DFT results

With r2SCAN+rVV10, we obtain for Li2Mo3Se3S (space group P1) a volume of 18 Å³ per atom.

Calculations on Sr₃GeN₃ (space group R3̄, rhombohedral) with r²SCAN yield a volume of 19 Å³ per atom.

Calculations on Tl3Np2TiS6 (space group C2/m) with r²SCAN yield a volume of 26 Å³ per atom.

Calculations on lead telluride (space group P6₃/mmc, hexagonal) with r²SCAN yield a volume of 35 Å³ per atom. In the lab, PbTe (Fm-3m) shows a volume of 29.18 Å³/atom (diffraction).

With r²SCAN, we obtain for Chevrel phase NpMo₆Se₈ (space group R3̄, rhombohedral) a volume of 21 Å³ per atom.

Calculations on titanium cobalt germanide (TiCoGe) (space group P6̄2m, hexagonal) with r²SCAN yield a volume of 14 Å³ per atom.

With HSE06, we obtain for stannite-type silver zinc tin sulfide a volume of 23 Å³ per atom.

With PBEsol, we obtain for Fe9Mo3Co2 (space group Amm2) (at 15 GPa) a volume of 11 Å³ per atom.

With PBEsol, we obtain for strontium metatantalate (space group P3̄1m, trigonal) (+2.4% biaxial strain in the (10-10) plane) a volume of 15 Å³ per atom. In the lab, unstrained SrTa2O6 (Pnma) shows a volume of 13.12 Å³/atom (diffraction).

Calculations on strontium magnesium platinum germanide (SrMgPtGe₂) (space group I4̄m2, tetragonal) (+2.25% biaxial strain in the (001) plane) with HSE06 yield a volume of 21 Å³ per atom.

Calculations on calcium magnesium phosphide (CaMg₅P₄) (space group P3̄m1, trigonal) with MS1 yield a volume of 21 Å³ per atom.

Calculations on antifluorite dicalcium stannide with optB86b-vdW yield a volume of 35 Å³ per atom.

Calculations on yttrium palladium platinum boride (Y₂Pd₂Pt₄B) (space group I4/mmm, tetragonal) with r²SCAN yield a volume of 16 Å³ per atom.

Calculations on BaTiO(TeO₃)₂ (space group Ama2, orthorhombic) with r2SCAN+rVV10 yield a volume of 15 Å³ per atom.

With r2SCAN+U, we obtain for SrCdFeGaO5 (space group P212121) a volume of 13 Å³ per atom.

With PBEsol, we obtain for ScAl6GaN8 (space group P3m1) (+3.6% uniaxial strain along [0001]) a volume of 11 Å³ per atom.

With PET-OMat-S (machine-learned potential), we obtain for CdZn2S2Se (space group I-4m2) (at 2 GPa) a volume of 23 Å³ per atom.

Calculations on BaPuO₄(OH)·H₂O (space group P1̄, triclinic) with r2SCAN+U yield a volume of 13 Å³ per atom.

Calculations on Ca₄ScAsS₄ (space group P4/nmm, tetragonal) with r²SCAN yield a volume of 23 Å³ per atom.

Calculations on VPt3 (space group P63/mmc) with MEAM (force field) yield a volume of 14 Å³ per atom. Experimentally, VPt3 (Pm-3m) has a volume of 14.49 Å³/atom (diffraction).

Calculations on FeNi (space group C2/m) with r²SCAN yield a volume of 11 Å³ per atom. When FeNi (P4/mmm) is measured, the volume is 11.49 Å³/atom (diffraction).

With r²SCAN, we obtain for the Ni-Pt-Cu compound Ni₃Pt₄Cu (space group Pmma, orthorhombic) a volume of 13 Å³ per atom.

Calculations on calcium hafnium nitride (CaHfN₂) (space group R3̄m, rhombohedral) (R-3m order) with PBEsol yield a volume of 13 Å³ per atom.

With r²SCAN, we obtain for the La-Cu-Ga compound La₂Cu₃Ga (space group Imm2, orthorhombic) a volume of 22 Å³ per atom.